Simulation summary

In4Te2SeS, two-dimensional (2D) nanosheet | PBE | ionization energy: 5.65 eV
4H-gallium selenide, two-dimensional (2D) nanosheet, 2 monolayers | r2SCAN+D3(BJ) | surface ionization energy: 5.71 eV; vs expt.: GaSe (P-6m2): surface ionisation energy 5.4 eV (ultraviolet photoemission in ultrahigh vacuum)